Crystal, Symmetry, Method, Remark, Result, observed
"Si0.722N0.278:H glass (10 at.% H, mass density 2.243 g cm⁻³)", -, r²SCAN+rVV10, a learned potential made the glass, vibrational entropy at 300 K 1.80 k_B per atom; zero-point energy 94.9 meV atom⁻¹, -
monoclinic CdBeSe2, #8, PBEsol, -, "minimum optical phonon frequency ω_min at the Γ point (imaginary modes negative) 37.96 cm-1; orientationally averaged electronic relative permittivity ε_r,∞ 7.013; α_V/3 (300 K) 6.249 ×10⁻⁶ K⁻¹; average Grüneisen parameter at 300 K 0.696; isobaric heat capacity C_p at T = 300 K 89.24 J/(mol K); entropy at 298.15 K 131.40 J/(mol K)", -
Nb3B3C, Cmcm, r2SCAN, -, energy above the convex hull 2 meV atom⁻¹; cohesive energy E_c 7.28 eV per atom; density of states at the Fermi level 0.22 per eV per atom; Sommerfeld parameter γ from the bare DOS at E_F 3.64 mJ/(mol K²); volumetric mass density 7.32 g/cc, -
monoclinic Y3Pd2Cu4, #12, r2SCAN, -, energy above the convex hull 59 meV atom⁻¹; cohesive energy E_c 4.48 eV per atom; density of states at the Fermi level 0.62 per eV per atom; Sommerfeld parameter γ from the bare DOS at E_F 13.14 mJ/(mol K²); volumetric mass density 7.18 g/cc, -
tetragonal Sr3FeRhO7, #107, r2SCAN, -, energy above the convex hull 17 meV atom⁻¹; cohesive energy E_c 5.18 eV per atom; density of states at the Fermi level 0.25 per eV per atom; Sommerfeld parameter γ from the bare DOS at E_F 7.0 mJ/(mol K²); volumetric mass density 5.83 g/cc, -
hexagonal V3Te4, #176, PBEsol+DMFT, -, γ 40.607 mJ/(mol K²), -
monoclinic Ta2MoTe6, #8, r²SCAN+rVV10, -, energy above the convex hull 25 meV atom⁻¹; cohesive energy E_c 4.55 eV per atom; density of states at the Fermi level 0.55 per eV per atom; Sommerfeld parameter γ from the bare DOS at E_F 11.70 mJ/(mol K²); volumetric mass density 8.46 g/cc; formation energy with SOC -0.359 eV per atom, -
monoclinic LaNiO3, #15, PBEsol+DMFT, -, γ 9.505 mJ/(mol K²), LaNiO3 (R-3c): Sommerfeld coefficient = 11.7 mJ/(mol K²) (on a single crystal)
triclinic La3AuGe, #2, r2SCAN, -, energy above the convex hull 84 meV atom⁻¹; cohesive energy E_c 4.56 eV per atom; density of states at the Fermi level 0.71 per eV per atom; Sommerfeld parameter γ from the bare DOS at E_F 8.40 mJ/(mol K²); volumetric mass density 7.58 g/cc; formation energy with SOC -0.754 eV per atom, -
hexagonal Zr3NiPtCuAl3, #174, r2SCAN, -, energy above the convex hull 0.0 meV atom⁻¹; cohesive energy E_c 5.45 eV per atom; density of states at the Fermi level 0.40 per eV per atom; Sommerfeld parameter γ from the bare DOS at E_F 8.55 mJ/(mol K²); volumetric mass density 7.43 g/cc; formation energy with SOC -0.780 eV per atom, -
trigonal BaGaBi, #156, r2SCAN, -, minimum optical phonon frequency ω_min at the Γ point (imaginary modes negative) 84.28 cm-1; α_V/3 (300 K) 17.11 ×10⁻⁶ K⁻¹; average Grüneisen parameter at 300 K 1.492; isobaric heat capacity C_p at T = 300 K 75.12 J/(mol K); entropy at 298.15 K 145.14 J/(mol K), -
cubic FeCo3, #225, "r²SCAN, quasi-harmonic to first order, at constant pressure, with the electrons' part, if any", -, heat capacity at constant pressure at 300 K (r2SCAN) 94.8 J/(mol K), -